r2SCAN meta-GGA predicts that triclinic TiPd4Au5 (P-1) has a calculated energy gap of 0.0 eV.

MACE-MPA-0+D3(BJ) (machine-learned potential) gives hexagonal TeAsI (P63mc) a softest optical mode frequency at q = 0 (negative if unstable) of 18.09 cm^-1.

r2SCAN meta-GGA gives tetragonal Ca2Cu3InGe4 (P-4m2) a cell volume per atom of 19 A^3/atom.

r2SCAN meta-GGA predicts that orthorhombic Ti4C2Se (Cmcm) has a reflectance (λ = 450 nm) of 42 %, a reflectance (λ = 550 nm) of 46 %, a reflectance (λ = 633 nm) of 51 % and a reflectance (λ = 650 nm) of 51 %.

r2SCAN meta-GGA gives orthorhombic V6Mn5Ru (Immm) an occupation n_3d per V atom of 3.9, a centroid of the occupied V 3d PDOS (E_F = 0) of -2.11 eV, an occupation n_3d per Mn atom of 5.8, a centroid of the occupied Mn 3d PDOS (E_F = 0) of -2.61 eV, an occupation n_4d per Ru atom of 7.3 and a centroid of the occupied Ru 4d PDOS (E_F = 0) of -3.46 eV.

r²SCAN+rVV10 predicts that monoclinic ordered CsTe0.5S1.5 (P21/c) has a valence-band separation E_v1 − E_v2 of 0.00 eV.

r²SCAN+rVV10 predicts that cubic Ca3AsCl3 (Pm-3m) has a B_0 of 43 GPa.

r²SCAN+U gives monoclinic CaCrF5 (P21/c) a cell volume per atom of 14 A^3/atom. In experiments on CaCrF5 (C2/c), the volume is 14.11 Å³/atom (diffraction).